First-principles data

According to r²SCAN+rVV10, harmonic, PrPdSb2 in P4/nmm has a vibrational entropy at 298 K by r2SCAN of 176.8 J/(mol K), a lowest phonon among the waves that double the cell (negative if imaginary) by r2SCAN of 27 cm⁻¹, a highest phonon at Γ without the LO shift by r2SCAN of 175 cm⁻¹, a mean phonon frequency by r2SCAN of 105 cm⁻¹, a zero-point energy by r2SCAN of 19.6 meV per atom and a ratio of the lowest phonon gap's upper edge to its lower (1 if there is no gap) by r2SCAN of 1.
According to r²SCAN, harmonic, HfNiH3 in Cmcm has a vibrational entropy at 298 K by r2SCAN of 74.5 J/(mol K), a lowest phonon among the waves that double the cell (negative if imaginary) by r2SCAN of 66 cm⁻¹, a highest phonon at Γ without the LO shift by r2SCAN of 1365 cm⁻¹, a mean phonon frequency by r2SCAN of 720 cm⁻¹, a zero-point energy by r2SCAN of 133.8 meV per atom and a most imaginary phonon (negative, or 0 if there is none) by r2SCAN of 0 cm⁻¹.
At the r²SCAN, harmonic level, Al1 Ba1 Ge1 H1 in P3m1, trigonal shows a vibrational entropy at 298 K by r2SCAN of 108.0 J/(mol K), a lowest phonon among the waves that double the cell (negative if imaginary) by r2SCAN of 70 cm⁻¹, a highest phonon at Γ without the LO shift by r2SCAN of 1320 cm⁻¹, a mean phonon frequency by r2SCAN of 380 cm⁻¹, a zero-point energy by r2SCAN of 70.8 meV per atom and a most imaginary phonon (negative, or 0 if there is none) by r2SCAN of 0 cm⁻¹. Measurements on it find a highest zone-centre phonon of 1250 cm⁻¹ (powder, infrared and inelastic neutron scattering).
According to r²SCAN, harmonic, As2 La1 Li3 in P-3m1, trigonal has a vibrational entropy at 298 K by r2SCAN of 173.4 J/(mol K), a lowest phonon among the waves that double the cell (negative if imaginary) by r2SCAN of 52 cm⁻¹, a highest phonon at Γ without the LO shift by r2SCAN of 410 cm⁻¹, a mean phonon frequency by r2SCAN of 220 cm⁻¹, a zero-point energy by r2SCAN of 41.0 meV per atom and a most imaginary phonon (negative, or 0 if there is none) by r2SCAN of 0 cm⁻¹.
According to r²SCAN, harmonic, ReGaGe in I4mm has a vibrational entropy at 298 K by r2SCAN of 92.1 J/(mol K), a lowest phonon among the waves that double the cell (negative if imaginary) by r2SCAN of 119 cm⁻¹, a highest phonon at Γ without the LO shift by r2SCAN of 283 cm⁻¹, a mean phonon frequency by r2SCAN of 178 cm⁻¹, a zero-point energy by r2SCAN of 33.2 meV per atom and a most imaginary phonon (negative, or 0 if there is none) by r2SCAN of 0 cm⁻¹.
At the r²SCAN, harmonic level, Cu4 Nd3 Sn4 in Immm, orthorhombic shows a vibrational entropy at 298 K by r2SCAN of 451 J/(mol K), a lowest phonon among the waves that double the cell (negative if imaginary) by r2SCAN of 42 cm⁻¹, a highest phonon at Γ without the LO shift by r2SCAN of 194 cm⁻¹, a mean phonon frequency by r2SCAN of 118 cm⁻¹, a zero-point energy by r2SCAN of 22.0 meV per atom and a most imaginary phonon (negative, or 0 if there is none) by r2SCAN of 0 cm⁻¹.
At the r²SCAN, harmonic level, LiSr3TaO6 in R-3c shows a vibrational entropy at 298 K by r2SCAN of 275 J/(mol K), a lowest phonon among the waves that double the cell (negative if imaginary) by r2SCAN of 40 cm⁻¹, a highest phonon at Γ without the LO shift by r2SCAN of 748 cm⁻¹, a mean phonon frequency by r2SCAN of 283 cm⁻¹, a zero-point energy by r2SCAN of 52.6 meV per atom and a most imaginary phonon (negative, or 0 if there is none) by r2SCAN of 0 cm⁻¹.
According to harmonic phonons (r²SCAN, with PBE+U's Born charges), H1 O2 Sr1 V1 in P4/mmm, tetragonal has a vibrational entropy at 298 K by r2SCAN of 90.5 J/(mol K), a lowest phonon among the waves that double the cell (negative if imaginary) by r2SCAN of 109 cm⁻¹, a highest phonon at Γ without the LO shift by r2SCAN of 1427 cm⁻¹, a mean phonon frequency by r2SCAN of 455 cm⁻¹, a zero-point energy by r2SCAN of 84.7 meV per atom and a most imaginary phonon (negative, or 0 if there is none) by r2SCAN of 0 cm⁻¹.